* Cr4Mn [C2/m]: r²SCAN compression modulus 90 GPa
* AmP [Fm-3m]: r²SCAN Am-6d N(EF) per eV per Am atom 0.37, Am-5f N(EF) per eV per Am atom 1.86, P-3p N(EF) per eV per P atom 0.25
* Ba3Te4O11 [P-1]: HSE formation energy from the elements -1.8 eV per atom
* MgSnN [C2/m]: r2SCAN+rVV10 Re εr at 633 nm wavelength -3.5, imaginary dielectric function ε2(633 nm) 5.8
* Hg3UTe2Cl6 [P21/c]: r2SCAN+rVV10 formation energy from the elements -1.3 eV per atom
* YCu2O4 [I41/a]: r²SCAN total magnetic moment per atom 0.0 μB per atom
* AgAuSe4 [P21/m]: r2SCAN+rVV10 average Ag Bader charge 0.33 e, average Au Bader charge 0.16 e, average Se Bader charge -0.12 e
* PuGeF6 [Fm-3m]: r²SCAN electron effective mass m* 18.00 mₑ
* Cu5Zn2Si [I4/mmm]: r²SCAN Cu–Cu nearest-neighbor distance 2.50 angstrom, NN Cu–Si separation 2.50 angstrom, NN Cu–Zn separation 2.56 angstrom
* LaFe [R-3m]: r2SCAN+rVV10 calculated electronic band gap 0.0 eV
* MoTe2 [P-6m2], T = 300 K: r2SCAN+rVV10 κ_lat (a axis) 26 W/(m K), phonon thermal conductivity along b 26 W/(m K), κph ∥ c 0.96 W/(m K); vs experiment: MoTe2 (P63/mmc): thermal conductivity 19 W/(m K) (single crystal, in the basal plane, 300 K, beam-offset TDTR), thermal conductivity 2.5 W/(m K) (single crystal, along c, 300 K, TDTR)
* Mg2Pb3S4Se [Imm2]: HSE calculated direct band gap 1.356 eV
* amorphous Si0.92Al0.08O0.356N1.069: r²SCAN (remark: a learned potential made the glass) static relative permittivity 7.732
* Pt4Cu3 [R3], uniaxially strained by -1.5% along [1-100]: MEAM (force field) V/N 14 Å3/atom
* SrNdH5 [I41md]: r2SCAN shifted to the HSE06 gap (remark: 4f levels left out) calculated optical absorption onset relative to Eg 1.69 eV, threshold energy for direct absorption of 10 per micrometer 3.29 eV, linear absorption coefficient (direct transitions, 589 nm) 0.0053 per μm, η_max of an ideal 0.5 μm thick solar cell (direct transitions only) 1.5 %
* La2CuCdAs2O2 [P-4m2]: r²SCAN electric field gradient (EFG) Vzz at lanthanum nuclei 8.73 ×10²¹ V/m², La quadrupolar asymmetry parameter ηQ 0.07, La NQCC (absolute value) 43.5 MHz, highest zero-field quadrupole resonance frequency of the La nuclei 9.32 MHz, electric field gradient (EFG) Vzz at copper nuclei 1.22 ×10²¹ V/m², Cu quadrupolar asymmetry parameter ηQ 0.00